Formula & Symmetry & observed & Functional & Remark & Result \\
\hline
ilmenite FeTiO$_3$ & R$\bar{3}$ & ordered moment 4 μB (for Fe, approximate, neutron diffraction) & vdW-DF2 & - & local spin moment on Fe 3.32 μB \\
BaFe$_{12}$O$_{19}$ & P6$_3$/mmc & ordered moment 4.27 μB (single crystal, for Fe, 4 K, single-crystal neutron diffraction) & PBE & - & local spin moment on Fe 3.56 μB; local spin moment on O 0.40 μB \\
orthoferrite SmFeO$_3$ & - & ordered moment 3.692 μB (single crystal, for Fe, single-crystal neutron diffraction at 300 K) & HSE06 & 4f moments left out & local spin moment on Fe 3.98 μB \\